DFT results

* InAgRbF₆ (C2): r²SCAN volume 19.2 Å³ per atom
* CuSc₂Mg₂ (I4/mmm): HSE03 volume 21.0 Å³ per atom
* Cs₃AsTe₃ (P2₁3): r²SCAN volume 51.4 Å³ per atom
* Pb₂Mg₂NaCs₃ (Pm): r²SCAN volume 46.1 Å³ per atom
* CuAu₇ (I4/mmm): EAM (force field) volume 16.4 Å³ per atom
* SnPtSe (P2₁3): r²SCAN volume 21.0 Å³ per atom
* Pd4TlSb2As (Imm2): r²SCAN volume 19.9 Å³ per atom
* Zn₃AuPd₂ (P4/mmm), under 5 GPa: AM05 volume 13.8 Å³ per atom
* SeO₂ (Pmc2₁), under 1 GPa: PET-OMAD-S+D3(BJ) (machine-learned potential) volume 13.0 Å³ per atom [experiment: SeO2 (P42/mbc) at ambient pressure: volume 14.58 Å³/atom (139 K, diffraction)]
* HgFr₂F₂Cl₂ (I4/mmm): GGA-PBEsol volume 28.2 Å³ per atom
* Ni₃La₃Ge (C2/m): r²SCAN volume 21.9 Å³ per atom
* TcCrO₄Cl (P1̄): r²SCAN+U volume 15.4 Å³ per atom
* GaSbO3 (R3m): GGA-PBEsol volume 12.5 Å³ per atom
* Ti3InB4 (Pmmm): HSE volume 10.9 Å³ per atom
* SnZnCu₂S₄ (Pmn2₁): r²SCAN volume 19.8 Å³ per atom [experiment: SnZnCu2S4 (I-4): volume 20.02 Å³/atom (293 K, diffraction)]
* InSbSeTe₂ (C2/m): BEEF-vdW volume 32.7 Å³ per atom
* Mg2VO4 (C2/m): HSE volume 11.3 Å³ per atom
* W3Ge2 (I4/mmm): GGA-PBEsol volume 15.2 Å³ per atom
* Hf2CrIn (P4/mmm): r²SCAN volume 19.0 Å³ per atom
* SnGa₂In₅ (P1̄): r²SCAN volume 24.9 Å³ per atom
* Zn₃SSeTe (Imm2), uniaxial strain ∥ [010]: -3%: Stillinger-Weber (force field) volume 23.6 Å³ per atom
* KRb₃Br₄ (Cmmm): r²SCAN+rVV10 volume 38.9 Å³ per atom
* Th₂YCs₃Te₆ (C2/m): r²SCAN+rVV10 volume 39.4 Å³ per atom
* AlZn₂Nb (P4/mmm): r²SCAN volume 15.0 Å³ per atom
* ScNiCuIn (F-43m): r²SCAN volume 15.6 Å³ per atom
* Bi₄Na₂O₇ (C2/c): r²SCAN volume 19.2 Å³ per atom
* SnZnSe2 (R3m): DFT-LDA volume 25.6 Å³ per atom
* PbAl₄Ni (P4/mmm): LAK (remark: doubtful: it relaxed to a cell whose proportions differ from the given one's by over 8%) volume 20.5 Å³ per atom
* Ga₂MgLa (Pnma): r²SCAN volume 23.4 Å³ per atom
* rutile IrO₂, uniaxial strain ∥ [110]: +1%: SevenNet-0 (machine-learned potential) volume 11.1 Å³ per atom [experiment: unstrained IrO2 (P42/mnm): volume 10.68 Å³/atom (diffraction)]
* AlCoY₂ (P4/mmm): r²SCAN volume 21.8 Å³ per atom
* Ti4CrCN4 (I4mm): SevenNet-l3i5 (machine-learned potential) volume 9.6 Å³ per atom